crystal & space group & case & observed & theory & result \\
\hline
ZnTe & F-43m & +2% uniaxial strain along [111] & unstrained ZnTe (F-43m): volume = 28.08 Å³/atom (diffraction) & DFT-PBEsol & volume per atom 28.2 Å³ per atom \\
(C4H14N2)(ClO4)2 & C2/m & - & - & r²SCAN+D4 & crystallographic density Dx 1.74 g/cm^3; decomposition energy ΔEd (compound minus competing phases) 650 meV per atom \\
Si2(NH3)NH3Cl10 & P1 & - & - & r²SCAN+D4 & crystallographic density Dx 1.76 g/cm^3; decomposition energy ΔEd (compound minus competing phases) 139 meV per atom \\
Na2Zn3As2Te & P63mc & - & - & DFT-PBE & calculated Eg 0.31 eV \\
Na2PdS2 & Cmc21 & - & - & r²SCAN+rVV10 & volume per atom 19.6 Å³ per atom \\
BeB2Se4 & I-42m & - & - & r²SCAN, of the electrons alone & index of refraction 2.679; n_max − n_min 0.048 \\
Bi2Ge2TeSe2S2 & P-3m1 & - & - & r²SCAN+D4 & crystallographic density Dx 6.48 g/cm^3; decomposition energy ΔEd (compound minus competing phases) 94 meV per atom \\
LiNbPd6 & P4/mmm & - & - & DFT-r2SCAN & crystallographic density Dx 10.30 g/cm^3; decomposition energy ΔEd (compound minus competing phases) -3 meV per atom; atomisation energy per atom 4.46 eV/atom; N(EF) 0.71 per eV per atom \\
BaAl4 & I4/mmm & - & - & PBEsol, Reuss's bound at 300 K & PBEsol Reuss bulk modulus KR at 300 K 51.7 GPa \\
AgGaTe2 & I-42d & - & volume = 29.51 Å³/atom (diffraction) & DFT-PBEsol & volume per atom 29.8 Å³ per atom \\
MgZn2SSe2 & I-4m2 & - & - & DFT-PBE & c13 46.14 GPa; c33 78.61 GPa; c44 29.77 GPa; VRH Poisson's ratio 0.318; vL (polycrystal) 4.629 km/s; transverse wave speed cT in a polycrystalline solid 2.392 km/s \\
WSnO4 & Pnna & +2.4% biaxial strain in the (010) plane & unstrained WSnO4 (β, cubic, P213): band gap = 2.6 eV & DFT-PBEsol & calculated smallest direct gap 1.362 eV \\
Ga2AlAsSb2(1 0 0) slab & Imm2 & 8.6 Å film & - & DFT-PBEsol & surface IP 4.67 eV \\
ScFe2Co & R-3m & - & - & DFT-r2SCAN & crystallographic density Dx 6.38 g/cm^3; decomposition energy ΔEd (compound minus competing phases) 70 meV per atom; atomisation energy per atom 4.69 eV/atom; N(EF) 0.40 per eV per atom \\
3C-SiC & F-43m & -2% uniaxial strain along [110] & unstrained SiC (3C, F-43m): smallest direct gap = 6.0 eV (298 K) & DFT-PBEsol & calculated smallest direct gap 4.241 eV \\
SnSe, doped with 10^18.33 cm⁻³ Na, grown at 700 °C with anion share 1 & - & - & - & VASP (PBEsol) & decimal logarithm of the hole number density per cubic centimetre 20.48; log10(compensating charge concentration [cm^-3]) 15.69; log₁₀(solubility/cm⁻³) 20.87; thermodynamic supersaturation -0.662 eV \\
Co4Pt & Pnma & - & - & DFT-PBE & crystallographic density Dx 11.92 g/cm^3; decomposition energy ΔEd (compound minus competing phases) 39 meV per atom; atomisation energy per atom 5.16 eV/atom; N(EF) 1.14 per eV per atom \\
Ta2Ni9Zn & R-3m & - & - & DFT-r2SCAN & formation energy per atom -0.25 eV/atom \\
Sr3NbON3 & R3m & temperature: 600, bands: hse06, doping: 21 & - & Boltzmann transport with scattering in proportion to the density of states (r²SCAN's bands fitted to HSE06's, with spin-orbit coupling) & thermoelectric power for 10²¹ electrons/cm³ at 600 K assuming a relaxation time inversely proportional to the density of states -176 uV/K; Seebeck coefficient at 600 K and a hole concentration of 10²¹ cm⁻³ with a scattering rate proportional to the density of states 29 uV/K \\
FrLaO2 & P3121 & - & - & DFT-HSE06 & magnetic moment per atom 0.00 Bohr magnetons per atom \\
dhcp Ag & - & - & Ag (Fm-3m): band gap = 0 eV (a metal, no gap) & LDA+SOC & calculated Eg 0.00 eV \\
Pb2Fe2O5 & I-4m2 & - & - & PBE+U & maximum magnetic moment on an individual atom 3.53 Bohr magnetons; μ_0M_s 0.00 T; energy advantage of parallel spin alignment over the best alternative arrangement -406 meV per magnetic atom \\
Lu & P63/mmc & - & shear modulus = 27.1 GPa (hcp, 300 K), Young's modulus = 68.6 GPa (hcp, 300 K), C11 = 86.2 GPa (295 K, measured values compiled by Hearmon), C12 = 32 GPa (single crystal, ultrasonic), C13 = 28.1 GPa (hcp, single crystal, 147.4 K), C33 = 80.86 GPa (hcp, single crystal, 300 K, adiabatic) & PET-OMat-S (machine-learned potential) & G_Hill 25.65 GPa; polycrystalline Young's modulus (Hill) 63.25 GPa; c11 73.55 GPa; c12 21.13 GPa; c13 23.76 GPa; c33 71.03 GPa \\
AgNi & P-3m1 & - & - & DFT-PBEsol & crystallographic density Dx 10.11 g/cm^3; average nearest-neighbour interatomic distance 2.537 angstrom; unit cell dimension a 2.701 angstrom; c lattice constant 8.662 angstrom; average Ag-site bond length (12 nearest neighbors) 2.754 angstrom \\
chalcopyrite LiInTe2 & - & - & - & MACE-MPA-0 (machine-learned potential) & volume per atom 33.4 Å³ per atom \\
HoOs2Pb2 & I4/mmm & on the lattice of HoOs2Sn2 & - & r²SCAN+rVV10 & N(E) within ~0.2 eV of EF 1.585 states/eV per atom; spin polarisation in the vicinity of the Fermi level -58.46 %; maximum atom-resolved spin moment 3.557 Bohr magnetons \\
Pd3Al7 & Im-3m & - & - & a learned potential, Reuss's bound at 300 K, on a structure that the potential relaxed and DFT didn't & MLIP-predicted bulk modulus (Reuss average) at 300 K 116.8 GPa \\
Tl3CuI4 & I-43m & - & - & r²SCAN+rVV10 & magnetic moment per atom 0.00 Bohr magnetons per atom \\
cubic ReO3 & Pm-3m & -0.75% uniaxial strain along [110] & unstrained ReO3 (Pm-3m): density = 7.43 g/cm³ & DFT-PBEsol & crystallographic density Dx 7.409 g/cm^3; average nearest-neighbour interatomic distance 1.872 angstrom; minimum distance from O to its nearest neighbors 1.871 angstrom; longest O bond length in the first coordination shell 1.874 angstrom; mean ε_trans 0.265 % \\
Al2SbP & P-4m2 & - & - & PET-OMAD-S (machine-learned potential) & G_Hill 33.40 GPa; polycrystalline Young's modulus (Hill) 85.55 GPa; highest Gamma-point phonon wavenumber of the calculated cell 385.1 cm⁻¹; mixing energy relative to AlSb and AlP in the F-43m structure 58.87 meV per atom; VRH Poisson's ratio 0.281; vL (polycrystal) 5.584 km/s \\
NiAlF6 & R-3 & - & - & r²SCAN+U & formation energy per atom -2.83 eV/atom \\
Ta5As4 & I4/m & - & - & DFT-PBE & bulk modulus B 127 GPa \\